HSE gives RbLiHgF6 (rubidium lithium mercury fluoride) in P312, no. 149 a size of the largest magnetic moment inside any mercury atomic sphere of 0.59 μ_B and a size of the largest magnetic moment inside any fluorine atomic sphere of 0.24 μ_B.

r2SCAN+rVV10 with HSE06 band edges predicts that Li substituting for Be in MgBeSn2As4 (magnesium beryllium tin arsenide) in I-4, no. 82 (in the growth that favours it most) has a defect formation energy of the 0 charge state for EF at the valence band edge of 1.01 eV and a defect formation energy of the -1 charge state for EF at the valence band edge of 1.04 eV.

HSE gives a Pt interstitial in melt-quenched amorphous HfSiO4 (mean over sites) (remark: this method failed its lab check; a learned potential made the glass) a U_eff (q = +2) of 2.13 eV, a U_eff (q = +1) of 0.04 eV and a U_eff (q = 0) of 2.08 eV.

r²SCAN gives Ba6Mg11F34 in P-1 a bulk-to-shear modulus ratio of 1.78, a longitudinal wave velocity of 5.23 km s⁻¹, a sound velocity vT (shear mode) of 2.97 km s⁻¹, a mean sound speed of 3.30 km s⁻¹, a ΘD of 416 K and a κph,min of 1.1 W/(m K).

r2SCAN+rVV10 gives the tetragonal TiAl3(001)/cubic NaCl(100) interface (remark: this method failed a lab check: work of separation) a work per unit area to separate the interface into two free surfaces of 0.799 J/m2.

r²SCAN predicts that MnAlGe (manganese aluminum germanide) in Fdd2, no. 43 has a bulk modulus K of 82 GPa.

r2SCAN with HSE06 band edges predicts that Sr vacancy in SrMgSbF in P4/nmm (in the growth that favours it most) has a defect formation energy of the 0 charge state for EF at the valence band edge of 3.18 eV, a defect formation energy of the -1 charge state for EF at the valence band edge of 3.21 eV and a defect formation energy of the -2 charge state for EF at the valence band edge of 3.34 eV.

GGA-PBEsol predicts that a neutral Al vacancy (4-fold site) in NbNi2Al3 in P4/mmm (24-atom cell, from the pure elements) has an E_form of 2.94 eV.

HSE06+BSE gives Ga2Al2NAs3 in P-4m2 (+2.25% biaxial strain in the (001) plane) a median ħω of optical transitions of 4.478 eV.

r2SCAN+rVV10 gives C11H14ClN3O2S in P-1, no. 2 a bulk modulus K of 13 GPa.

r²SCAN predicts that intermetallic HfNiZnAl in F-43m, no. 216 has a CIE L* of 71, a CIELAB a* of 6, a color parameter b* of 1 and a colour coordinate C* (CIELAB) of 6.

r²SCAN gives CaAl2S4 (calcium aluminum sulfide) in Cccm, no. 66 (at 600 K) a median group velocity vg of the heat carriers in the direction of maximum thermal conductivity of 2.6 km s⁻¹ and a median τph (heat carriers, highest-κ direction) of 1.1 ps.

r²SCAN gives Th2ScB6C3 in P6/mmm, no. 191 a ħω_p (intraband, unscreened) of 4.34 eV, a smallest principal Drude plasma energy ħω_p of 4.29 eV, a lowest plasmon energy of 17.41 eV, an αs (opaque sample) of 49 %, a visible transmittance T_vis at a film thickness of 10 nm of 38 % and a width of the energy range where the principal components of Re ε differ in sign of 0.00 eV.

r²SCAN gives the (10-10) surface of 6H-SiC in P63mc (ending in SiC over SiC) a vertical relaxation of surface silicon (negative towards the centre of the slab) of -0.22 Å.

r²SCAN gives Ba3InCl3F6 in P6_3/m, no. 176 (at 300 K) a median group speed of heat-carrying modes in the direction of poorest heat conduction of 1.5 km s⁻¹ and a median lifetime of the phonons responsible for heat conduction along the hardest heat-flow direction of 11 ps.

PET-OMat-S (machine-learned potential) predicts that Cu3N (copper nitride) in Pm-3m, no. 221 (+0.75% biaxial strain in the (001) plane) has a lowest Γ-point phonon frequency excluding acoustic modes (imaginary reported as negative) of 93.25 cm-1.

r²SCAN gives intermetallic Sc3AgZn2 in P4/mmm, no. 123 a width of the energy range where the principal components of Re ε differ in sign of 0.00 eV and a mean imaginary dielectric constant ε₂ due to interband transitions at wavelengths of 800 to 2500 nm of 22.

GW (G0W0 from r2SCAN) gives GeSi5 in Imm2, no. 44 (on the lattice of SnSi5) a calculated electronic band gap of 1.27 eV.

r²SCAN predicts that intermetallic Y5Pt2In in I4/mcm, no. 140 (remark: metallic, and in good metals electrons carry most of the heat) has a bulk-to-shear modulus ratio of 3.35, a longitudinal wave velocity of 3.49 km s⁻¹, a sound velocity vT (shear mode) of 1.61 km s⁻¹, a mean sound speed of 1.82 km s⁻¹, a ΘD of 182 K and a κph,min of 0.43 W/(m K).

HSE gives SnSeS in P63mc a calculated electronic band gap of 1.45 eV. In experiments on SnSeS (alloy, P-3m1), the band gap is 1.59 eV (nanostructure, diffuse reflectance).

r2SCAN + SOC predicts that n-type conduction in Mg2Ga2Se5 (magnesium gallium selenide) in P-3m1, no. 164 (remark: The undoped crystal's own electrons and holes change the coefficient by 10 μV/K or more up to 10¹⁸ per cm³ at 900 K, and the second set's often at heavier doping and lower temperature too. Those values hang on the gap, and on giving electrons and holes the same relaxation time. r2SCAN usually makes a gap too narrow. HSE06 gives these bands a gap of 1.24 eV) has a peak relaxation-time-normalized power factor at 900 K with S at least 100 μV K⁻¹ in absolute value of 8.3 ×10¹⁰ W/(m K² s).

DD-r2SCANH predicts that Y2SSe2 in Immm, no. 71 (+3% biaxial strain in the (100) plane) has a calculated minimum direct band gap of 2.762 eV.

r²SCAN gives La3Ni2B2N3 in I4/mmm, no. 139 a mean on-site force constant Φii of La of 149 N/m, a mean on-site force constant Φii of Ni of 138 N/m, a mean on-site force constant Φii of B of 216 N/m and a mean on-site force constant Φii of N of 160 N/m.

RPA@r2SCAN gives ScIn4N5 in I4/m an enthalpy of formation of -0.30 eV/atom.